{"formula": "La4N3", "sg": "Pm-3m", "xc": "PET-MAD-S 1.6 (machine-learned potential)", "remark": "without LO-TO splitting", "highest zone-center phonon [cm-1]": 248}
{"formula": "Fr2TlBiI6", "sg": "Fm-3m", "xc": "HSE06 hybrid DFT", "calculated band gap [eV]": 1.49}
{"formula": "MoIr", "sg": "P4/mmm", "xc": "r2SCAN meta-GGA", "mean interband ε2 from 800 to 2500 nm": 37}
{"formula": "Ni2Rh5", "sg": "I4/mmm", "xc": "r2SCAN meta-GGA", "magnetic moment [μB/atom]": 0.43}
{"formula": "ordered Zr0.75Ti0.25Se2", "sg": "P-43m", "xc": "MACE-MPA-0 (machine-learned potential)", "volume [Å³/atom]": 23.8}
{"formula": "GeS", "sg": "Imm2", "xc": "r2SCAN+rVV10", "hole mass (along c) [m_e]": 0.40, "hole mass (along b) [m_e]": 0.54, "hole mass (along a) [m_e]": 1.3, "measured": "GeS (orthorhombic layered, Pnma): hole mass = 2.44 m_e (along c, 77 K, ARPES), hole mass = 1.59 m_e (along b, 77 K, ARPES)"}
{"formula": "chalcopyrite ZnGeP2", "case": "-0.5% biaxial strain parallel to (001)", "xc": "SCAN", "energy relative to the unstrained cell [meV/atom]": 0.510, "mean in-plane stress, positive in tension [GPa]": -0.799}
{"formula": "zircon-type LuVO4", "sg": "I41/amd", "case": "Br substituting for O, 1 in 24", "xc": "N12", "net spin moment of the cell [μB]": 1, "largest spin moment on one atom [μB]": 0.821}
{"formula": "TeSeO4", "sg": "Ima2", "case": "-4.5% biaxial strain parallel to (100)", "xc": "r2SCAN meta-GGA", "longest distance from Te to its first shell of neighbours [Å]": 2.225, "strain normal to the (100) plane [%]": 0.511}
{"formula": "ZnSe", "case": "P = 0.5 GPa", "xc": "DFT-LDA", "remark": "without LO-TO splitting", "highest zone-center phonon [cm-1]": 222, "measured": "ZnSe (zinc blende, F-43m) at ambient pressure: highest zone-centre phonon = 205 cm⁻¹ (powder, 300 K, Raman scattering)"}
{"formula": "Ba4Ce3O10", "sg": "I4/mmm", "xc": "r2SCAN meta-GGA", "formation energy [eV/atom]": -3.32}
{"formula": "CaFeSn(PO4)3", "sg": "R3c", "xc": "r2SCAN+U", "bulk modulus [GPa]": 133}
{"formula": "Ba2BiNbO6", "sg": "C2/m", "xc": "r2SCAN meta-GGA", "energy above hull [meV/atom]": 22, "cohesive energy [eV/atom]": 5.68, "density [g/cm³]": 7.08, "formation energy with spin-orbit coupling [eV/atom]": -2.645}
{"formula": "FeNiZn2", "sg": "P4/mmm", "xc": "r2SCAN meta-GGA", "unscreened plasma energy of free electrons [eV]": 5.76, "least unscreened plasma energy over polarisations [eV]": 5.38, "lowest plasmon [eV]": 14.23, "plasmonic quality −ε1/ε2 at 633 nm": 0.09, "sunlight absorbed by an opaque piece [%]": 39, "daylight through a 10 nm film [%]": 28}
{"formula": "HfSc5Ru4Ni2", "sg": "I4/mmm", "xc": "HSE06 hybrid DFT", "calculated band gap [eV]": 0.00}
{"formula": "DyNi3Al9", "sg": "R32", "xc": "r2SCAN meta-GGA", "states at the Fermi level per eV per atom of its element (Dy 5d)": 0.41, "states at the Fermi level per eV per atom of its element (Ni 3d)": 0.15, "states at the Fermi level per eV per atom of its element (Al 3p)": 0.12}
{"formula": "Os/Ge(110) metal-semiconductor junction", "xc": "r2SCAN with HSE06 band edges", "electron barrier [eV]": 0.33, "hole barrier [eV]": 0.32, "measured": "Os on Ge: Schottky barrier for electrons = 0.4 eV (300 K, n-type, highest reported value)"}
{"formula": "SrAs", "sg": "P-6m2", "xc": "r2SCAN+rVV10 and r2SCAN", "largest longitudinal e [C/m²]": 0.18, "largest longitudinal d [pC/N]": 3.8, "largest shear d [pC/N]": 7.5, "size of hydrostatic d [pC/N]": 0.0, "largest longitudinal g [mV m/N]": 44.6, "largest thickness coupling k2 [%]": 0.4}
{"formula": "Ba2Sr2Ca3", "sg": "P-1", "xc": "r2SCAN meta-GGA", "cohesive energy [eV/atom]": 1.97, "density [g/cm³]": 2.57}
{"formula": "TlCoTc2O8", "sg": "C2/m", "xc": "HSE06 hybrid DFT", "calculated band gap [eV]": 0.00}
{"formula": "Zn2TiO4", "sg": "P4322", "xc": "G₀W₀@r2SCAN", "calculated least direct gap by G0W0, before the exciton [eV]": 4.57}
{"formula": "Ta7VC4", "sg": "Pm", "xc": "SCAN", "density of states within about 0.4 eV of the Fermi level [states/eV per atom]": 0.282}
{"formula": "cubic Na3SbS4", "xc": "r2SCAN meta-GGA", "remark": "signs depend on the cell's orientation", "Pockels coefficient (r41) [pm/V]": -3.50}
{"formula": "Ga2S2Te", "sg": "I41md", "xc": "HSE06 hybrid DFT", "calculated band gap [eV]": 3.08}
{"formula": "HfZr6Rh2", "sg": "C2/m", "xc": "r2SCAN meta-GGA", "nearest neighbours (Zr–Rh) [Å]": 2.81, "nearest neighbours (Hf–Rh) [Å]": 2.85}
{"formula": "Eu2SnBr6", "sg": "R-3m", "xc": "HSE06 hybrid DFT", "calculated band gap [eV]": 1.71}
{"formula": "a-O0.6Zn0.2Sn0.2", "case": "missing oxygen atom (v(O)), avg. over sites", "xc": "HSE06 hybrid DFT", "remark": "this method failed its lab check; a learned potential made the glass; only 1 of 6 sites gave a value", "effective correlation energy U (charge 0) [eV]": 1.46, "effective correlation energy U (charge -1) [eV]": -0.81}
{"formula": "C4Se6", "sg": "P21/c", "xc": "rVV10", "volume [Å³/atom]": 22.3}
{"formula": "Cd6ZrO8", "sg": "Fm-3m", "xc": "GGA-PBEsol", "shear modulus (Hill average) [GPa]": 43.37, "Young's modulus (Hill average) [GPa]": 116.6, "elastic constant C11 [GPa]": 181.9, "elastic constant C12 [GPa]": 96.42, "elastic constant C44 [GPa]": 43.80, "Poisson's ratio (Hill average)": 0.344}
{"formula": "SrTiTeO6", "sg": "P-31c", "xc": "r2SCAN meta-GGA", "field gradient Vzz (Sr) [×10²¹ V/m²]": -3.41, "field gradient's asymmetry (Sr)": 0.00, "quadrupole coupling size (Sr) [MHz]": 25.2, "highest NQR line (Sr) [MHz]": 4.19, "field gradient Vzz (Ti) [×10²¹ V/m²]": 1.65, "field gradient's asymmetry (Ti)": 0.00}
{"formula": "GeTe", "sg": "Pnma", "xc": "r2SCAN+rVV10", "mean on site force constant (Ge) [N/m]": 77, "mean on site force constant (Te) [N/m]": 93}
{"formula": "TmNbO4", "sg": "C2/c", "case": "at 600 K", "xc": "r2SCAN meta-GGA", "frequency below which heat is carried in 100 nm grains (50%) [cm-1]": 83, "frequency below which heat is carried in 100 nm grains (90%) [cm-1]": 412}